Computed values

## Rh₂SnSb (Pmc2₁)
r2SCAN meta-GGA results
mean interband ε″ (800–2500 nm): 21

## film of SnSe(010) [Cmcm] on BaSnO₃(100) [Pm-3m], fit 2
r²SCAN+rVV10 results
ideal work of separation: 0.859 J m-2
minimum interfacial distance: 2.18 angstrom
interface dipole: 0.124 eV

## Ti₂Te₃ (R-3)
r²SCAN+rVV10 results
total magnetic moment per atom: 0.17 μB/atom

## MoO₃-II, +0.75% uniaxial strain along [001]
rVV10 results
average volume per atom: 13.0 Å3/atom
observed: unstrained MoO3 (Pnma): volume 12.69 Å³/atom (diffraction)